DFT results

Ba₃ZnO₄ (space group R3̄c, #167); strained cells' stresses (r2SCAN+rVV10); P-wave modulus M as provided to AMSET: 129 GPa
Zr₅N₆ (space group C2/m, #12); r2SCAN meta-GGA; E_form: -1.84 eV per atom
TiWRh₆ (space group P6̄m2, #187); r2SCAN meta-GGA; free-carrier plasma energy without interband screening: 5.03 eV; unscreened plasma energy (minimum over polarisation directions): 4.96 eV; energy of the lowest plasmon mode: 10.29 eV; percentage of solar radiation absorbed by an opaque slab: 36 %; visible transmittance T_vis at a film thickness of 10 nm: 7 %; energy width ΔE of the hyperbolic window: 0.00 eV
Mg₂NF(001) [I4₁/amd] grown on InGaO₃(112̄0) [P6₃/mmc]; r2SCAN+rVV10 with HSE06 band edges; valence band step from the substrate to the film: 1.34 eV; conduction band step from the substrate to the film: 1.72 eV
HfMnGa₅ (space group P4/mmm, #123); r2SCAN + spin-orbit coupling; magnetic anisotropy constant K: -1.34 MJ/m³; MCA energy: -0.96 meV per magnetic atom
La₂PdCu (space group Amm2, #38); r2SCAN meta-GGA; E_form: -0.49 eV per atom
Mg₂FeNb₂O₈ (space group C2/c, #15); r2SCAN+U; cell volume per atom: 11.2 Å³/atom
Pb₂NbTaO₆ (space group P4/mmm, #123); r2SCAN meta-GGA; D(E) averaged from about 0.2 eV below to about 0.2 eV above E_F: 0.416 states/eV per atom
amorphous Si₀.₅₃Y₀.₂₄Zr₀.₂₃O₁.₁₄N₀.₄₉; r2SCAN+rVV10 (remark: a learned potential made the glass; this method failed its lab check; its conductivities tend to be low); k_AF (T = 600 K): 0.964 W m-1 K-1
Cs2RbSiF7 (space group Cmmm); HSE06 hybrid DFT; theoretical bandgap energy: 7.75 eV
RbMnInI4 (space group P21/m); r2SCAN+U+rVV10; mean atomic spin moment of manganese including its induced spin density: 5 μ_B
SrMg₂(PO₄)₂ (space group P3̄, #147); r2SCAN meta-GGA; thermal expansion contribution to the band gap temperature coefficient at 300 K: -0.04 meV/K; implicit (lattice dilation) part of the zero-point bandgap correction: -31 meV; thermal expansion contribution to the band gap renormalization at 300 K (including zero-point expansion): -34 meV
Sc₂PdZn₅ (space group P2₁/m, #11), substitutional Zr on the Sc site (10-fold site), 1-in-8 replacement; HSE06 hybrid DFT; D(E) averaged from about 0.4 eV below to about 0.4 eV above E_F: 0.364 states/eV per atom
FeGa2Al (space group P-421m), temperature: 300; Boltzmann equation in PET-MAD, on a structure that the potential relaxed and DFT didn't; proportion of lattice thermal conductivity due to interband phonon tunnelling at 300 K (Boltzmann transport, machine-learned interatomic potential): 5.23 %; Γ_4ph/Γ_total of heat-carrying modes (300 K, BTE, ML potential): 5.4 %; Λ_50 at 300 K (phonon BTE, MLIP): 51.4 nm; κ_L along a at 300 K (MLIP, BTE): 4.71 W m-1 K-1; κ_ph,b (300 K, MLIP + BTE): 4.71 W m-1 K-1; κ_L,c(300 K) from MLIP + phonon BTE: 3.85 W m-1 K-1
tetragonal bismuth chloride oxide (space group P4/nmm, #129), substitutional S on the Cl site; r2SCAN+rVV10 with HSE06 band edges (remark: further charges may be stable); (+/−) CTL above the VBM: 1.32 eV; (+/−) CTL below the CBM: 2.25 eV
Ba₂SiTe₂Se₂ (space group P2₁/m, #11), temperature: 300 K; r2SCAN+rVV10; median free path of the heat carriers: 18 nm; median v_g (heat carriers): 1.6 km s⁻¹; median phonon lifetime (heat-carrying modes): 10 ps
C14H9LaN2O10 (space group P-1); r2SCAN+rVV10; energy above the ground-state hull: 161 meV per atom; cohesive energy E_c: 5.57 eV per atom; calculated density: 2.40 g/cm3
Li₂SrNiH₆ (space group C2/m, #12); r2SCAN meta-GGA; rms displacement of H along one axis at 0 K: 14.7 pm; rms displacement of H along one axis at 300 K: 18.3 pm; rms displacement of Li along one axis at 0 K: 8.9 pm; rms displacement of Li along one axis at 300 K: 13.6 pm; rms displacement of Ni along one axis at 0 K: 5.2 pm; rms displacement of Ni along one axis at 300 K: 12.1 pm
2H-tungsten diselenide, shear strain of +2.25% between the [11̄00] and [112̄0] directions; DFT-LDA; minimum optical phonon frequency ω_min at the Γ point (imaginary modes negative): 25.01 cm^-1
K₄HgSb₂ (space group R3̄m, #166); DFT (PBEsol); Voigt–Reuss–Hill shear modulus: 5.99 GPa; Young's modulus (Voigt–Reuss–Hill average): 15.63 GPa; elastic stiffness c11: 23.84 GPa; elastic stiffness c12: 7.51 GPa; elastic stiffness c13: 6.16 GPa
amorphous As17Sb13Se70; r2SCAN+rVV10 (remark: a learned potential made the glass); mass density (ρ): 4.70 g/cm3
Ba₅Pd₂O₉ (space group P321, #150); r2SCAN meta-GGA; energy above the ground-state hull: 0.0 meV per atom; cohesive energy E_c: 4.88 eV per atom; calculated density: 6.55 g/cm3
Co₂VTe₂ (space group Pnma, #62); r2SCAN+rVV10; calculated density: 7.55 g/cm3; energy relative to competing phases: 198 meV per atom; cohesive energy E_c: 4.12 eV per atom; density of states at the Fermi energy: 0.48 per eV per atom
CsBi(SO₄)₂ (space group R3̄, #148); r2SCAN shifted to the HSE06 gap + spin-orbit coupling; refractive index perpendicular to the c axis at 589 nm: 1.75; refractive index for 589 nm light polarised parallel to the c-axis: 1.77
B1 lead telluride; r2SCAN meta-GGA (remark: too near zero to be told from an imaginary frequency; without LO-TO splitting); top zone-centre optical mode: 18 cm^-1 [experimental value: highest zone-centre phonon 31.7 cm⁻¹ (a transverse optical mode, at 300 K)]
Ag2Se2O7 (space group P21/c); r2SCAN shifted to the HSE06 gap; long-wavelength limit of the optical refractive index n_∞: 1.99; ε_inf: 3.97; index of refraction n for 589 nm light: 2.11; Δn (long-wavelength limit): 0.051; birefringence at 589 nm: 0.077; direct-transition absorption onset at α = 1 × 10⁴ cm⁻¹: 2.65 eV
Bi2(SeO3)2(SeO4) (space group C2/c), N on O's site, site 8f at 0.21 0.4 0.02; r2SCAN with HSE06 band edges; number of singly occupied orbitals in the +3 charge state: 0.00; number of singly occupied orbitals in the +2 charge state: 1; number of singly occupied orbitals in the +1 charge state: 0.00; number of singly occupied orbitals in the -1 charge state: 0.00
YInSnBr₆ (space group P312, #149); HSE06 hybrid DFT; theoretical smallest direct gap: 3.54 eV; bandgap calculated with spin–orbit coupling (SOC): 3.29 eV; theoretical minimum direct band gap with spin-orbit coupling: 3.47 eV
K2Cu3As4O12 (space group C2/m); r2SCAN meta-GGA; dE_g/dP: -3.3 meV/GPa; theoretical band gap volume deformation potential: 0.13 eV; theoretical logarithmic volume derivative of the minimum direct bandgap: 0.12 eV; fractional change in magnetic moment per fractional change in volume: -0.03; hydrostatic bulk modulus: 39.3 GPa
zircon-type erbium phosphate, Er self-interstitial, in the growth environment that most promotes this defect; r2SCAN with HSE06 band edges; E_f(q = +3, E_F = E_VBM): -5.31 eV; E_f(q = +2, E_F = E_VBM): -0.87 eV; E_f(q = +1, E_F = E_VBM): 2.81 eV; E_f(q = 0, E_F = E_VBM): 8.63 eV; E_f(q = -1, E_F = E_VBM): 13.47 eV; E_f(q = -2, E_F = E_VBM): 20.43 eV
HfPdAu₂ (space group Pmmn, #59); r2SCAN meta-GGA; hafnium electric field gradient (V_zz): 5.90 ×10²¹ V/m²; magnitude of the Hf quadrupole coupling constant: 480 MHz; highest Hf NQR frequency: 93.1 MHz; asymmetry parameter of the electric field gradient at Pd: 0.99
MgMnTiS4 (space group Imma), at 300 K; r2SCAN meta-GGA; frequency below which phonons contribute 50% of κ_L in 100 nm grains: 52 cm^-1; frequency below which phonons contribute 90% of κ_L in 100 nm grains: 188 cm^-1